Calculated properties

- monoclinic silver dimolybdate (P21/c, #14): r²SCAN+SOC r2SCAN band gap with spin-orbit coupling 2.08 eV; vs experiment: Ag2Mo2O7 (P-1): band gap = 2.63 eV (diffuse reflectance)
- åkermanite-type Ba2CoGe2O7: r²SCAN+U and HSE06 high-frequency relative permittivity 3.05, ε_ionic 5.79, refractive index (RI) 1.75, birefringence Δn 0.004, normal-incidence reflectivity from ε∞ 0.074, electronic polarizability volume 19.0 Å³ per formula unit
- Tl3Sc3NpSe8 (R-3m, #166): r²SCAN+rVV10 largest magnetic moment from the spin density integrated over an atomic sphere 3.05 μB
- an amorphous solid of 34.0% Si, 66.0% Te by atoms: r²SCAN+rVV10 (remark: a learned potential made the glass) cv (harmonic, 100 K) 0.173 J/(g K), cv (harmonic, 150 K) 0.206 J/(g K), cv (harmonic, 200 K) 0.225 J/(g K), cv (harmonic, 250 K) 0.238 J/(g K), cv (harmonic, 300 K) 0.245 J/(g K), cv (harmonic, 400 K) 0.254 J/(g K)
- (11-20) Hf3O surface (P6322, #182), 8.3 Å thin film: HISS calculated bandgap 0.0 eV
- Sn2TiO4 (P42/mbc), Fe substituting for Ti, 1 in 4: r²SCAN+rVV10 (remark: doubtful: the moment doesn't fit the electron count, so bands are partly filled on this k-mesh) net spin magnetic moment per cell 4.584 μB, maximum atom-resolved spin moment 4.011 μB
- La8Cu7CoO24 (Pm-3m, #221): r²SCAN+U E_form -2.3 eV per atom
- NaPuW2O8 (I-4, #82): r²SCAN+U distance to the convex hull 0.0 meV/atom, calculated density 7.90 g/cm³